DFT results

Crystal; Symmetry; experimental value; Method; Result
rhombohedral silver bismuth selenide; -; AgBiSe2 (P-3m1): band gap = 0.6 eV (at an unstated temperature); HSE06 hybrid DFT; theoretical bandgap energy 0.74 eV
ferroelectric tin thiohypodiphosphate; -; -; r²SCAN+rVV10; "shear elastic modulus 14 GPa; Young's modulus E 35 GPa"
Be2UO5; R-3m, rhombohedral; -; r²SCAN+rVV10; "density 6.15 g/cm³; formation energy with respect to competing phases 199 meV atom⁻¹; cohesive energy (E_coh) 6.44 eV/atom"
Ti5ON4; R-3m; -; r2SCAN meta-GGA; "phonon-limited resistivity at 300 K along the most conductive direction (r2SCAN) 44.98 uOhm cm; resistivity ratio of the least conductive to the most conductive direction at the r2SCAN level 1.48; electrical resistivity due to phonon scattering at 77 K, calculated with Ziman's formula and the r2SCAN functional 6.79 uOhm cm; temperature coefficient of resistivity (TCR) due to electron-phonon scattering at 300 K, calculated with r2SCAN 0.388 % per K; τ_Drude (300 K, r2SCAN) 2.6 fs; unscreened plasma frequency ω_p from the r²SCAN functional 6.15 eV"